Simulation summary

VFe3Ni4 (I4/mmm)
functional: r2SCAN
net spin moment: 1.12 Bohr magnetons per atom

RhSbS4 (C2/m), electrons
functional: r2SCAN + spin-orbit coupling
remark: The undoped crystal's own electrons and holes change the coefficient by 10 μV/K or more up to 10¹⁸ per cm³ at 900 K, and the second set's often at heavier doping and lower temperature too. Those values hang on the gap, and on giving electrons and holes the same relaxation time. r2SCAN usually makes a gap too narrow. HSE06 gives these bands a gap of 1.69 eV
maximum power factor divided by relaxation time at 300 K: 11 ×10¹⁰ W/(m K² s)
maximum power factor divided by relaxation time at 600 K: 22 ×10¹⁰ W/(m K² s)
maximum power factor divided by relaxation time at 900 K: 31 ×10¹⁰ W/(m K² s)

K4Tl8La4SeS11 (Pm)
functional: r2SCAN
high-frequency dielectric constant ε_∞ (r2SCAN): 5.66

Pb2RuTaO6 (P4/mmm)
functional: r2SCAN+rVV10
net spin moment: 0.10 Bohr magnetons per atom

BaSn4Bi (Immm)
functional: r2SCAN
L* (CIELAB colour): 87
color coordinate a*: 0.00
color parameter b*: -1
colour coordinate C* (CIELAB): 1

KP (P212121)
functional: HSE06
calculated E_gap: 1.81 eV

Pr3Os4Ge13 (Pm-3n), 189Os Mössbauer resonance
functional: r2SCAN
isomer shift δ at the Os site referred to the iridium-189 source: 0.40 mm/s

ZrCuAl2 (P4/mmm)
functional: r2SCAN
average DOS within approximately ±0.2 eV of the Fermi level: 0.370 states/eV per atom
average electron speed at the Fermi level: 5.856 10⁵ m/s

HfTi2O (Cmmm)
functional: r2SCAN
bulk modulus B: 161 GPa

CuMg30MnO32 (P4/mmm)
functional: HSE06
maximum magnitude of the atomic-sphere moment μ(Mn): 4.21 μ_B
maximum magnitude of the atomic-sphere moment μ(Cu): 0.76 μ_B

C10H8O6Zn (C2/c)
functional: r2SCAN+rVV10
elastic stiffness constant C11: 42.1 GPa
elastic stiffness constant C12: 18.6 GPa
elastic stiffness constant C13: 7.8 GPa
elastic stiffness constant C22: 20.3 GPa
elastic stiffness constant C23: 9.8 GPa
elastic stiffness constant C33: 14.8 GPa

Hf6RhIn2 (P-62m)
functional: r2SCAN
real part of the dielectric function at 633 nm: 2.6
imaginary permittivity ε″ at 633 nm: 18

FePO4 (P63mc)
functional: r2SCAN+U
m_e* (DOS): 6.3 m₀
N_C (300 K): 4e+20 per cm³
gap to the next-higher conduction band in the same spin channel: 0.00 eV
m_h*: 5.5 m₀
DOS effective mass m*_DOS (holes): 12 m₀
N_V (300 K): 1.1e+21 per cm³

Mg3Pd2AuIn3 (P-62m)
functional: r2SCAN
unscreened plasma frequency: 5.27 eV
rms electron group velocity at E_F: 9.15 ×10⁵ m/s
ρλ: 17.6 ×10⁻¹⁶ Ω m²
smallest principal plasma frequency: 5.22 eV
ħω_p (max): 5.29 eV
ρλ product along the best axis: 16.1 ×10⁻¹⁶ Ω m²

ZnBe3Mo4N8 (Pm)
functional: PBEsol
V/N: 9.1 A^3/atom

LaCr2Si2C (P4/mmm), uniaxial strain ε = -1% along [001]
functional: rMS-RPBEl
V/N: 14.3 A^3/atom

Rb2LiCaCl5 (Cmc21)
functional: r2SCAN+rVV10
ΔE_hull: 16 meV atom⁻¹
cohesion energy: 3.78 eV per atom
density ρ: 2.61 g/cm^3

C14H18Cl4MoN2 (C2/m)
functional: r2SCAN+rVV10
V/N: 10.5 A^3/atom
measured: volume = 11.22 Å³/atom (293 K, diffraction)

RuNi (P3m1), (11-20) surface plane, d_slab = 5.2 Å
functional: HSEsol
average DOS within approximately ±0.2 eV of the Fermi level: 0.400 states/eV per atom
spin polarization P close to the Fermi level: -9.88 %
maximum site-projected spin moment: 2.071 μ_B

PdV2Te6 (C2/m)
functional: HSE06
maximum magnitude of the atomic-sphere moment μ(V): 1.31 μ_B
maximum magnitude of the atomic-sphere moment μ(Te): 0.13 μ_B

Hf2TiMoSi2 (P21/m), (010) surface plane, d_slab = 10.5 Å
functional: PBEsol
average DOS within approximately ±0.2 eV of the Fermi level: 0.812 states/eV per atom

CrCoGe (P63/mmc)
functional: r2SCAN
net spin moment: 0.00 Bohr magnetons per atom

Mg2CdZnO4 (I-42m)
functional: r2SCAN
zz component of the Zn electric-field-gradient tensor in its principal axis system: -2.73 ×10²¹ V/m²
Zn-site field-gradient asymmetry parameter: 0.00
magnitude of e²qQ/h at the Zn site: 8.04 MHz
highest Zn NQR frequency: 2.41 MHz
zz component of the O electric-field-gradient tensor in its principal axis system: -3.01 ×10²¹ V/m²
O-site field-gradient asymmetry parameter: 0.64

GaN(110) [F-43m] with a Ge(110) [Fd-3m] overlayer
functional: r2SCAN+rVV10 with HSE06 band edges
valence band offset E_v(Ge) − E_v(GaN): 2.39 eV
conduction band offset E_c(Ge) − E_c(GaN): 0.06 eV

Mg3Pd2Ga4 (C2/m)
functional: r2SCAN
V/N: 16.9 A^3/atom

LaAuZn2In (I-4m2)
functional: r2SCAN
occupation n_5d per La atom: 2.4
E_F-referenced center of mass of the occupied La 5d partial DOS: -1.98 eV
occupation n_4f per La atom: 0.2
E_F-referenced center of mass of the occupied La 4f partial DOS: -1.49 eV
occupation n_5d per Au atom: 9.7
E_F-referenced center of mass of the occupied Au 5d partial DOS: -4.61 eV

ScPtAu (I4mm)
functional: r2SCAN
unit-cell edge length a: 3.477 Å
unit-cell parameter c: 8.780 Å
density ρ: 13.68 g/cm^3
mean distance to the closest neighbouring atom: 2.800 Å

Mg2VO3(PO4) (Cm)
functional: r2SCAN
remark: signs depend on the cell's orientation
62 component of the linear electro-optic tensor r: 1.00 pm/V
23 component of the linear electro-optic tensor r: -0.79 pm/V
53 component of the linear electro-optic tensor r: -0.17 pm/V
42 component of the linear electro-optic tensor r: -0.05 pm/V

Fe6CoNi (R-3m)
functional: r2SCAN
average interband ε₂ between 800 and 2500 nm: 35

Ba3SrNb2O9 (P-3m1), As incorporated on the Nb sublattice, site fraction 1/4
functional: HSE06
calculated width of the largest electronic gap close to E_F: 4.495 eV
calculated energy of the lowest unoccupied state relative to the highest occupied state: 4.495 eV

NaCoRuCl6 (C2)
functional: r2SCAN+U
m_e* (DOS): 17 m₀
N_C (300 K): 1.8e+21 per cm³
gap to the next-higher conduction band in the same spin channel: 1.25 eV
m_h*: 5.5 m₀
DOS effective mass m*_DOS (holes): 6.7 m₀
N_V (300 K): 4.4e+20 per cm³

BiInTa2O8 (P-1)
functional: HSE06
calculated E_gap: 4.46 eV